First-principles data

r2SCAN+rVV10 gives CeAgBr6 (P-1) an occupied Br 4p band center relative to the valence band maximum of -1.80 eV.

DFT (PBEsol) gives InGa2NAs2 (Imm2) (+2.25% shear strain between [100] and [001]) a minimum optical phonon frequency ω_min at the Γ point (imaginary modes negative) of 54.40 cm-1.

DFT (PBEsol) gives germanium monotelluride (P63/mmc) a bulk modulus B of 52 GPa. Experiment gives GeTe (R3m) a bulk modulus of 36.7 GPa (resonant ultrasound spectroscopy at room temperature).

r2SCAN meta-GGA predicts that Na3Ti2O2(PO4)2F (Fmm2) has a m*_DOS (electrons) of 6.9 m_e, an electron effective density of states (Nc) at 300 K of 4.5e+20 cm^-3, a spacing of the two lowest CBs of 0.02 eV, a hole eff. mass of 3.5 m_e, a valence-band density-of-states effective mass of 5.7 m_e and a NV (300 K) of 3.4e+20 cm^-3.

r2SCAN with HSE06 band edges gives Si on the As site in chalcopyrite BeSiAs2 (optimal growth conditions for forming the defect) a formation energy in the 0 charge state with the Fermi level at the valence band maximum of 1.48 eV and a formation energy in the -1 charge state with the Fermi level at the valence band maximum of 1.72 eV.

r2SCAN meta-GGA predicts that Y2NiIn8 (P4/mmm) has a ΔSC of 0.016 meV, a London length λL of 47 nm, a coherence length of 7100 nm, a Sommerfeld constant γ including the electron-phonon factor (1 + λ) of 14 mJ/(K² mol of formula units), a total DOS at the Fermi level (both spins) of 0.40 per eV per atom and a free-carrier plasma frequency of 4.9 eV.

r2SCAN meta-GGA predicts that Ca3LaSn2 (Pmc21) has an electron occupation of the 5d subshell per lanthanum atom of 2.2, a band center ε_5d − EF of occupied La states of -1.59 eV, an electron occupation of the 4f subshell per lanthanum atom of 0.1, a band center ε_4f − EF of occupied La states of -1.19 eV, an electron occupation of the 5s subshell per tin atom of 1.6 and a band center ε_5s − EF of occupied Sn states of -7.14 eV.

r2SCAN+rVV10 predicts that a (001)-oriented surface of Ba2GeSb4S10 (P42/mbc) (outermost layer 2 S, subsurface Sb4S2, from the bulk band edges) has a surface EA of 4.4 eV.